Calculated properties

AuO2 in P42/mnm by GGA-PBEsol => mean atomic volume 11.7 A^3/atom
δ-hafnium nitride by GGA-PBEsol => mean atomic volume 11.4 A^3/atom; vs measured: volume = 11.53 Å³/atom (diffraction)
2H graphite (carbon), biaxially strained by +1% in the (0001) plane by LDA => mean atomic volume 8.9 A^3/atom; vs measured: unstrained C (P63/mmc): volume = 8.82 Å³/atom (diffraction)
C15 Zn2Zr by GGA-PBEsol => mean atomic volume 16.1 A^3/atom; vs measured: volume = 16.86 Å³/atom (diffraction)
monoclinic cesium lithium mercury sulfide Cs2Li2Hg3S5 in Cm by r²SCAN+rVV10 => mean atomic volume 26.1 A^3/atom
alpha-copper(I) tetrabromoaluminate by GGA-PBE => mean atomic volume 31.6 A^3/atom; vs measured: volume = 29.04 Å³/atom (293 K, diffraction)
rhombohedral aluminum carbide, under 12 GPa pressure by AM05 => mean atomic volume 10.8 A^3/atom; vs measured: Al4C3 (R-3m) at ambient pressure: volume = 11.42 Å³/atom (diffraction)
VP2O7 in P21 by r²SCAN+U => mean atomic volume 12.6 A^3/atom; vs measured: volume = 12.38 Å³/atom (diffraction)
rhombohedral YInB2O6 in R-3 by r²SCAN+rVV10 => mean atomic volume 11.1 A^3/atom
cubic ZrLi intermetallic in Pm-3m by r²SCAN => mean atomic volume 19.0 A^3/atom
rhombohedral Ce2Pd6Zn11 intermetallic in R-3m by GGA-PBE => mean atomic volume 16.6 A^3/atom
CaHg2B6O12 in C2 by HSE => mean atomic volume 12.4 A^3/atom
cubic Al3Tl4Ge3O12Cl in P-43n by r²SCAN => mean atomic volume 19.2 A^3/atom
monoclinic mercury hafnium fluoride Hg2HfF6 in C2/c by r²SCAN+rVV10 => mean atomic volume 15.6 A^3/atom
fcc copper by GFN1-xTB (tight binding) => mean atomic volume 14.0 A^3/atom; vs measured: volume = 11.81 Å³/atom (diffraction)
rhombohedral Bi3TeI in R3m by r²SCAN+rVV10 => mean atomic volume 37.6 A^3/atom